First-principles data

Task: estimate the DFT-r2SCAN result for V12PdSi3 (Pmmm).
Answer: volume per atom 13 Å^3/atom

Task: estimate the DFT-r2SCAN result for Ba5SrPt4 (C2/m).
Answer: volume per atom 39 Å^3/atom

Q: What does DFT-r2SCAN give for Zr2(PO4)3 (R-3c, no. 167)?
A: The volume per atom is 16 Å^3/atom.

Q: What does r²SCAN+D3(BJ)-ATM give for TaSi (P-6m2, no. 187)?
A: The volume per atom is 16 Å^3/atom.

Experiment gives Nb (Im-3m) a volume of 18.56 Å³/atom (diffraction).
Task: estimate the PET-OMat-S (machine-learned potential) result for niobium metal (Cccm, no. 66).
Answer: volume per atom 19 Å^3/atom

Task: estimate the r²SCAN+rVV10 result for In2SiS5 (P1, no. 1).
Answer: volume per atom 24 Å^3/atom

Q: What does DFT-r2SCAN give for TiGe2O6 (C2/c, no. 15)?
A: The volume per atom is 13 Å^3/atom.

Task: estimate the PET-OMat-S (machine-learned potential) result for LaY3Co2In2 (Cm, no. 8) (+2% biaxial strain in the (001) plane).
Answer: volume per atom 25 Å^3/atom

Q: What does DFT-r2SCAN give for MgCa3O4 (P-43m, no. 215)?
A: The volume per atom is 16 Å^3/atom.

Experiment gives LiNi2P2 (I4/mmm) a volume of 13.04 Å³/atom (diffraction).
Task: estimate the DFT-PBEsol result for LiNi2P2 (I4/mmm, no. 139).
Answer: volume per atom 13 Å^3/atom

Task: estimate the DFT-r2SCAN result for EuAuAl6 (P4/mmm, no. 123).
Answer: volume per atom 20 Å^3/atom

Q: What does DFT-PBEsol give for TiGeO4 (C2/m, no. 12) (C2/m order with 75% unlike pairs)?
A: The volume per atom is 11 Å^3/atom.

Q: What does GFN1-xTB (tight binding) give for GeSi2 (C2/m)?
A: The volume per atom is 23 Å^3/atom.

Q: What does DFT-r2SCAN give for CaPb2SnTe4 (P2/m)?
A: The volume per atom is 34 Å^3/atom.

In experiments on unstrained NaBO2 (R-3c), the volume is 11.08 Å³/atom (diffraction).
Task: estimate the DFT (LDA) result for NaBO2 (Cmc21) (+3% uniaxial strain along [010]) (remark: doubtful: it relaxed to a cell whose proportions differ from the given one's by over 8%).
Answer: volume per atom 12 Å^3/atom

Q: What does PET-MAD-S 1.6 (machine-learned potential) give for NbVO5 (Pmn21, no. 31) (+1.6% biaxial strain in the (001) plane)?
A: The volume per atom is 13 Å^3/atom.

Task: estimate the DFT (LDA) result for MgCd2S2Te (P3m1, no. 156) (+1.5% biaxial strain in the (0001) plane).
Answer: volume per atom 26 Å^3/atom

Q: What does r²SCANh give for ordered Mg0.75Zn0.25S (Pmn21, no. 31)?
A: The volume per atom is 22 Å^3/atom.

Q: What does DFT-HSE06 give for Ra2YMoO6 (Fm-3m, no. 225) (+0.75% biaxial strain in the (001) plane)?
A: The volume per atom is 15 Å^3/atom.

Q: What does r²SCAN+rVV10 give for SbP (C2/m)?
A: The volume per atom is 26 Å^3/atom.

Q: What does MACE-MPA-0 (machine-learned potential) give for NbIn (P21/m)?
A: The volume per atom is 20 Å^3/atom.

Measurements on HgIn2Te4 (I-4) find a volume of 33.81 Å³/atom (diffraction).
Task: estimate the r²SCAN+rVV10 result for defect stannite HgIn2Te4.
Answer: volume per atom 35 Å^3/atom

Task: estimate the SevenNet-0 (machine-learned potential) result for La6In2SnGe (F222, no. 22).
Answer: volume per atom 32 Å^3/atom

Task: estimate the SevenNet-0 (machine-learned potential) result for Sr4AuZn3 (Pmm2, no. 25).
Answer: volume per atom 32 Å^3/atom